Laboratory data

- Na9Co2O7 (Pca21, 72 atoms per cell, diffraction): volume of the unit cell (measured) 963.8 Å³, or 13.39 Å³ per atom
- Ag2BiO3 (Pnn2, Z = 4, diffraction): volume of the unit cell (measured) 362.3 Å³, or 15.10 Å³ per atom
- Co9Se8 (Co9S8 type, Fm-3m, Z = 4): volume of the unit cell (measured) 1135 Å³, or 16.69 Å³ per atom
- RbC8I3N6 (Pm-3m, Z = 1, 296 K, diffraction): volume of the unit cell (measured) 406.4 Å³, or 22.58 Å³ per atom
- H13C6N2Cl (Cmc21, 88 atoms per cell, 120 K, diffraction): volume of the unit cell (measured) 736.8 Å³, or 8.37 Å³ per atom
- KRb2MoF6 (Fm-3m, Z = 4, diffraction): volume of the unit cell (measured) 707.6 Å³, or 17.69 Å³ per atom
- Ni (Fm-3m, 4 atoms per cell, diffraction): volume of the unit cell (measured) 43.76 Å³, or 10.94 Å³ per atom
- K3Na(SO4)2 (aphthitalite, P-3m1, 14 atoms per cell): volume of the unit cell (measured) 204.8 Å³, or 14.63 Å³ per atom